compound & symmetry & case & measured & functional & cell volume per atom [Å^3/atom] \\
\hline
K2Na2MgZn3P4 & Fmm2 & - & - & GAM & 22.4 \\
Sr3NbO6 & P21/c & - & - & r2SCAN meta-GGA & 15.2 \\
rhombohedral Na$_3$Sn$_2$ClF$_6$ & R-3c & - & - & HSEsol & 16.7 \\
cubic MgZnSi & F-43m & - & - & PET-OMat-S (machine-learned potential) & 19.0 \\
orthorhombic KAsTeO$_6$ & Imma & - & - & r2SCAN meta-GGA & 12.9 \\
orthorhombic VMoF$_8$ & Amm2 & - & - & r²SCAN+U+rVV10 & 17.3 \\
CaAgIn2 & Cmcm & - & - & HSE06 hybrid DFT & 24.5 \\
trigonal Hf$_2$SnS$_3$Se$_3$ & P3m1 & - & - & r²SCAN+D3(BJ) & 23.9 \\
SrTiO3 & Imma & - & SrTiO3 (Pm-3m): volume = 11.91 Å³/atom (diffraction) & r²SCAN+D3(BJ) & 11.8 \\
tetragonal K$_4$HfTe$_4$ & P4$_2$/nmc & - & - & r²SCAN+rVV10 & 41.1 \\
hexagonal Mn$_3$Ge & - & - & - & r²SCAN+rVV10 & 13.4 \\
half-Heusler ScAuSn & - & - & volume = 22.04 Å³/atom (diffraction) & rev-vdW-DF2 & 22.5 \\
rhombohedral In$_4$Te$_2$SeS & R3m & - & - & PET-OMat-S+D3(BJ) (machine-learned potential) & 31.3 \\
cubic Fr$_2$RbCmF$_6$ & Fm-3m & - & - & r2SCAN meta-GGA & 24.1 \\
Fe5Al3 & Immm & - & - & GGA-PBEsol & 11.1 \\
orthorhombic Ni$_2$Ir & Pnma & - & - & r2SCAN meta-GGA & 12.0 \\
orthorhombic Ag$_2$MnHCl$_6$ & Pnnm & - & - & r²SCAN+U & 21.8 \\
hexagonal Zr$_4$AuGaN$_2$ & P-6m2 & - & - & GGA-PBEsol & 15.9 \\
trigonal BaCaAg$_2$As$_2$ & P-3m1 & +2% (11-20) biaxial strain & - & r²SCAN+SOC & 25.6 \\
InOsO4 & Pnc2 & - & - & r2SCAN meta-GGA & 11.7 \\
trigonal Pd$_2$In$_3$ & P-3m1 & -1.2% (0001) biaxial strain & - & r2SCAN meta-GGA & 19.7 \\
cubic Sc$_3$AlN$_4$ & Pm-3m & -2.25% uniaxial deformation along [001] & - & r2SCAN meta-GGA & 10.7 \\
tetragonal RbF$_2$ & I4/mmm & +3% uniaxial deformation along [100] & - & r2SCAN meta-GGA & 18.9 \\
monoclinic LaBiO$_3$ & C2/c & - & - & r2SCAN meta-GGA & 19.2 \\
hexagonal ZrSeTe & P6$_3$mc & - & - & r²SCAN+D3(BJ) & 28.9 \\
rhombohedral AuIn$_2$Pd$_2$Sb & R-3m & - & - & PET-OMAD-S (machine-learned potential) & 20.0 \\
monoclinic Fe$_2$Pt$_2$O$_7$ & C2/c & - & - & r²SCAN+U & 10.5 \\
monoclinic RbTlCdBr$_4$ & P2$_1$/m & - & - & r²SCAN+rVV10 & 35.3 \\
Fe2Co2Ge & R-3m & - & - & r2SCAN meta-GGA & 11.6 \\
SnPbGe2Te6 & P312 & -1% biaxial strain in the (0001) plane & - & DFT-LDA & 30.0 \\
tetragonal YNi$_2$Ga$_2$ & I4/mmm & - & - & r2SCAN meta-GGA & 16.1 \\
orthorhombic SnSi$_2$O$_6$ & C222 & -1.2% (001) biaxial strain & - & CHGNet 0.3.0 (machine-learned potential) & 16.8 \\